Calculated properties

Crystal & Space group & System & experiment & Functional & Remark & Result \\
\hline
inverse spinel MgIn2O4 & Imma & (121)-oriented surface & - & r2SCAN & - & surface energy γ 1.46 J m⁻² \\
CsPtCuH6 & P312 & - & - & r2SCAN & - & CBM effective mass 0.71 mₑ \\
PdTiNi2Ge2 & P-6m2 & - & - & PET-OMat-S (machine-learned potential) & - & atomic volume 14.1 Å³/atom \\
AgSi2As3 & Cc & - & - & r2SCAN & - & mass per unit volume 4.84 g/cm3; crystal binding energy relative to isolated atoms 3.49 eV per atom \\
chalcopyrite CuGaS2 & - & N-on-S substitution, in the growth environment that most promotes this defect & - & r2SCAN with HSE06 band edges & further charges may be stable & defect formation energy at mid-gap 1.58 eV \\
TbDyCu2O4 & P-3m1 & - & - & r2SCAN & 4f levels left out & energy above the hull (EAH) 24 meV per atom; mass per unit volume 6.90 g/cm3 \\
Sr2Au3Al4Sn & P-4m2 & - & - & r2SCAN & - & ε2^inter(0.5 eV) 75; ε2^inter(0.75 eV) 43; ε2^inter(1 eV) 29; ε2^inter(1.25 eV) 21; ε2^inter(1.5 eV) 16; ε2^inter(2 eV) 15 \\
YMgAuGa & F-43m & - & - & r2SCAN & - & total DOS at the Fermi energy calculated with SOC 0.30 per eV per atom \\
Sr5Al2Sb6 & Pnma & C-on-Sb substitution, Wyckoff position 8d at (0.17, 0.56, 0.17) & - & HSE06 & - & E(0/1-) - E_VBM 0.02 eV; E_CBM - E(0/1-) 1.27 eV \\
MgAg6In2 & P42/mnm & - & - & r2SCAN & - & ε2^inter(3 eV) 7.1; ε2^inter(5 eV) 2.9 \\
TlNiPu2S4 & Cmcm & - & - & r2SCAN & - & Pu 5f orbital occupancy per atom 5.3; mean energy of the filled plutonium 5f states measured from the Fermi level -0.91 eV; S 3p orbital occupancy per atom 4.5; mean energy of the filled sulfur 3p states measured from the Fermi level -3.67 eV \\
amorphous Sn40In36Si24 oxide & - & - & - & r2SCAN & a learned potential made the glass & static relative permittivity 14.228 \\
Ga2Te5 & I4/m & +2% [100] uniaxial strain & Ga2Te5 (I4/m): smallest direct gap = 1.36 eV (film, optical absorption corrected for scattering) & HSE06 & - & calculated band-gap energy 1.66 eV \\
beta-V2N & - & - & - & r2SCAN & - & maximum ρλ over the transport axes 14.6 ×10⁻¹⁶ Ω m² \\
UNpO4 & R-3m & - & - & r2SCAN+U shifted to the HSE06 gap & - & calculated onset–gap separation (E_onset − E_gap) 0.00 eV; E_onset (direct absorption, α = 10/μm) 2.09 eV; α_dir(589 nm) 12 per μm; ideal solar cell efficiency for a 0.5 μm thick absorber with direct absorption only 25.2 % \\
ZrNbW2N2 & Amm2 & - & - & PBEsol & - & formation energy per atom -0.68 eV per atom \\
BaAgAuSiTe4 & C2 & - & - & r2SCAN+SOC & The undoped crystal's own electrons and holes change the coefficient by 10 μV/K or more up to 10¹⁸ per cm³ at 300 K, up to 10¹⁹ at 600 K and up to 10¹⁹ at 900 K, and the second set's often at heavier doping and lower temperature too. Those values hang on the gap, and on giving electrons and holes the same relaxation time. r2SCAN usually makes a gap too narrow. HSE06 gives these bands a gap of 0.44 eV & intrinsic thermopower along the most conductive direction at 300 K 75 μV/K; intrinsic thermopower along the most conductive direction at 600 K 125 μV/K; intrinsic thermopower along the most conductive direction at 900 K 116 μV/K; undoped Seebeck coefficient along the second-best conducting direction at 300 K -106 μV/K; undoped Seebeck coefficient along the second-best conducting direction at 600 K -60 μV/K; undoped Seebeck coefficient along the second-best conducting direction at 900 K -45 μV/K \\
CsHoS2 & R-3m & - & - & r2SCAN+rVV10 and r2SCAN & - & wavenumber of the most intense infrared band 175 cm⁻¹; integrated molar absorption coefficient of the strongest IR band 1094 km/mol; ΣI_IR 1426 km/mol; highest infrared-active longitudinal optical mode frequency 295 cm⁻¹ \\
CoCu6Ga3 & P4/mmm & (105)-oriented surface & - & r2SCAN & - & electron work function 4.74 eV \\
SrYF5 & C2/c & - & - & r2SCAN shifted to the HSE06 gap & - & refractive index at 589 nm for light polarized at 40° to a 1.51; n(589 nm) at 43° from c 1.53; refractive index along the b axis at 589 nm 1.53 \\
Sc4GaGeO & Cmcm & - & - & r2SCAN & - & Sc 3d contribution to N(EF) in states per eV per Sc atom 0.94; Ga 4s contribution to N(EF) in states per eV per Ga atom 0.011; Ga 4p contribution to N(EF) in states per eV per Ga atom 0.16; Ge 4s contribution to N(EF) in states per eV per Ge atom 0.007; Ge 4p contribution to N(EF) in states per eV per Ge atom 0.080; O 2p contribution to N(EF) in states per eV per O atom 0.023 \\
Ba2ScLiO4 & P4/mmm & - & - & LDA & - & CBM effective mass 0.53 mₑ \\
Ca4Cu3Zn2P5 & P63/mmc & - & - & r2SCAN shifted to the HSE06 gap & - & calculated onset–gap separation (E_onset − E_gap) 1.70 eV; E_onset (direct absorption, α = 10/μm) 2.54 eV; α_dir(589 nm) 0.39 per μm; ideal solar cell efficiency for a 0.5 μm thick absorber with direct absorption only 3.3 % \\
NbRuRhAu & Pmmm & - & - & r2SCAN & - & L* 84; CIELAB a* (+ red, − green) 0.00; b* coordinate in CIELAB colour space 0.00; colour coordinate C* (CIELAB) 0.00 \\
Sb4Te2S & R-3m & (0001)-oriented surface & - & r2SCAN+D4 & - & surface energy γ 0.15 J m⁻² \\
TlAg3MnSe4 & P-43m & - & - & r2SCAN+SOC & - & spin magnetization μ₀M 0.14 T \\
Sr2PtAg & P21/m & - & - & r2SCAN & - & unscreened Drude ħω_p 3.62 eV; minimum unscreened plasma energy over polarizations 2.97 eV; lowest plasmon energy 6.60 eV; Q_LSP (−ε′/ε″) at 633 nm 0.12; solar absorptance at zero transmittance 51 %; luminous transmittance of a 10 nm thick film 40 % \\
KSrVCl6 & P-31c & - & - & r2SCAN+U+rVV10 & - & saturation magnetic polarisation Js 0.089 T \\
C14H15N3O4S & P-1 & - & - & HSE06 & - & calculated band-gap energy 2.79 eV \\
RuAsSe & P21 & - & - & HSE06 & - & calculated direct gap Eg^dir 1.92 eV \\
CuAlGeSe4 & I-4 & - & - & r2SCAN & - & hole effective mass mh* in the (001) plane 0.83 mₑ; hole effective mass along c 1.2 mₑ \\
LaRuSiO5 & C2/c & - & - & r2SCAN+rVV10 & - & maximum on-site magnetic moment 0.43 μ_B; saturation magnetic polarisation Js 0.00 T; magnetic energy difference ΔE = E_other − EFM (lowest-energy other order) -61 meV per magnetic atom \\